Task: estimate the r2SCAN+rVV10 result for cristobalite-like GeSe2 [I-42d].
Answer: linear thermal expansion coefficient αa at room temperature 15.1 10⁻⁶/K, axial thermal expansivity (1/b)(db/dT) at room temperature 15.1 10⁻⁶/K and linear thermal expansion coefficient along the c axis at room temperature 4.6 10⁻⁶/K
Experimentally, GeSe2 (amorphous) has a linear thermal expansion coefficient of 15.7 10⁻⁶/K.

Task: estimate the r2SCAN result for Y2CoGa4Ge2 [I4/mmm].
Answer: Vzz(Ga) 12.3 ×10²¹ V/m², asymmetry parameter η of the Ga EFG tensor 0.76, Ga quadrupolar coupling constant CQ (absolute value) 50.8 MHz, highest zero-field quadrupole resonance frequency of the Ga nuclei 27.8 MHz, Vzz(Ge) 4.08 ×10²¹ V/m² and asymmetry parameter η of the Ge EFG tensor 0.00

Task: estimate the r2SCAN with HSE06 band edges result for a sulfur-for-fluorine substitution in rhombohedral F3 Ga1 [R3̄c] (at the chemical potential limit most favorable to the defect) (remark: further charges may be stable).
Answer: defect formation energy of the +3 charge state for EF at the valence band edge -6.51 eV, defect formation energy of the +2 charge state for EF at the valence band edge -3.75 eV, defect formation energy of the +1 charge state for EF at the valence band edge -1.31 eV, defect formation energy of the 0 charge state for EF at the valence band edge 2.40 eV and defect formation energy of the -1 charge state for EF at the valence band edge 8.02 eV

Q: What does r2SCAN+rVV10 with HSE06 band edges give for an AlN(101̄0) (P6₃mc)/SnO₂(100) (P4₂/mnm) junction?
A: The valence band discontinuity ΔEv (positive if higher in AlN) is 0.514 eV and the conduction band discontinuity ΔEc (positive if higher in AlN) is 3.30 eV.

Task: estimate the r2SCAN result for a film of Ir on AlSb(110).
Answer: interface energy E_int -0.13 J/m²

Q: What does r2SCAN give for orthorhombic Ca1 Ni5 Zn7 [Imm2]?
A: The average QTAIM atomic volume of Ca is 12.4 Å³, the average QTAIM atomic volume of Ni is 13.4 Å³ and the average QTAIM atomic volume of Zn is 13.7 Å³.

Task: estimate the r2SCAN result for monoclinic As2 Br1 Cl1 Sr4 [P2/m].
Answer: lowest Γ-point phonon frequency excluding acoustic modes (imaginary reported as negative) 53.14 cm-1

Q: What does r2SCAN+U give for monoclinic Ca2 Ni1 O6 Ru1 [C2/m]?
A: The site-resolved magnetic moment (Ni) is 1.67 Bohr magnetons and the site-resolved magnetic moment (Ru) is 1.16 Bohr magnetons.

Task: estimate the HSE06 result for Ti2Pt2GaBi [I-42d].
Answer: calculated minimum direct band gap 1.21 eV, calculated band gap in the presence of spin-orbit coupling 1.14 eV and calculated min. direct gap (incl. SOC) 1.14 eV

Q: What does r2SCAN+rVV10 give for ScGeSb [P4/nmm]?
A: The crystallographic density Dx is 6.25 g/cc, the energy relative to the most stable decomposition products is 187 meV per atom, the cohesive energy Ec is 4.26 eV per atom and the N(EF) is 0.56 per eV per atom.

Task: estimate the r2SCAN+rVV10 with HSE06 band edges result for TmAu(100) (Pm3̄m)/ScBO₃(101̄4) (R3̄c), lattice match 2 (remark: this method failed a lab check: a barrier's change between two metals on one substrate; 4f levels left out).
Answer: n-SBH 0.964 eV and p-SBH 5.35 eV

Task: estimate the r2SCAN result for KGa [Pnma].
Answer: density of states at the Fermi level 0.27 per eV per atom

Q: What does r2SCAN give for hexagonal Sc1 Ti5 [P6̄2m]?
A: The density of electronic states g(E) within roughly 0.2 eV on either side of the Fermi level is 0.899 states/eV per atom.

Task: estimate the r2SCAN result for monoclinic B2 Be1 Na2 O5 [C2/c].
Answer: average volume per atom 10.3 Å³/atom
Experiment gives it a volume of 10.51 Å³/atom (293 K, diffraction).

Q: What does r2SCAN give for Ca2Ni3SnGe [Pmma]?
A: The N_3d(EF) of Ca in states/(eV·Ca atom) is 0.25, the N_3d(EF) of Ni in states/(eV·Ni atom) is 0.66, the N_5s(EF) of Sn in states/(eV·Sn atom) is 0.026, the N_5p(EF) of Sn in states/(eV·Sn atom) is 0.39, the N_4s(EF) of Ge in states/(eV·Ge atom) is 0.010 and the N_4p(EF) of Ge in states/(eV·Ge atom) is 0.46.

Task: estimate the r2SCAN result for K3Ta2PbO9 [P-3m1].
Answer: a 5.766 Å and c 7.082 Å

Task: estimate the r2SCAN result for monoclinic Hg2 O8 Pd2 Pt1 [C2/m] (remark: doubtful: two programs disagree under PBEsol).
Answer: ΔHf -0.52 eV per atom

Task: estimate the r2SCAN+U result for tetragonal As2 Hf1 Mn1 O8 [I4̄m2] (300 K).
Answer: grain-interior phonon thermal conductivity parallel to a at 100 nm grain size 4.7 W/(m·K), b-axis lattice thermal conductivity of a single 100 nm grain 4.7 W/(m·K) and lattice thermal conductivity along the c axis within a single 100 nm grain 5.6 W/(m·K)

Task: estimate the r2SCAN+rVV10 with HSE06 band edges result for CuZn(110) on LaAlO3(10−10) (rhombohedral perovskite structure).
Answer: n-SBH 1.69 eV

Q: What does r2SCAN give for rhombohedral B6 Co12 Hf1 [R3̄m]?
A: The N_5d(EF) of Hf in states/(eV·Hf atom) is 0.49, the N_3d(EF) of Co in states/(eV·Co atom) is 0.79 and the N_2p(EF) of B in states/(eV·B atom) is 0.17.

Q: What does HSE06 give for tetragonal Ba1 Pt1 Sn3 [I4mm]?
A: The lowest Γ-point phonon frequency excluding acoustic modes (imaginary reported as negative) is 64.51 cm-1.

Task: estimate the r2SCAN result for monoclinic Cl1 O4 Se1 Y1 [C2/m].
Answer: effective mass of holes in the c direction 0.52 mₑ

Q: What does r2SCAN+U give for Bi2MnScO6 [C2/c]?
A: The Vzz(Bi) is -45.4 ×10²¹ V/m², the asymmetry parameter η of the Bi EFG tensor is 0.42, the Bi quadrupolar coupling constant CQ (absolute value) is 463 MHz, the highest zero-field quadrupole resonance frequency of the Bi nuclei is 76.1 MHz, the Vzz(Mn) is -2.19 ×10²¹ V/m² and the asymmetry parameter η of the Mn EFG tensor is 0.45.

Q: What does rev-vdW-DF2 give for cubic Ag2 B1 Pt6 [Fm3̄m] (remark: doubtful)?
A: The density of electronic states g(E) within roughly 0.2 eV on either side of the Fermi level is 0.865 states/eV per atom.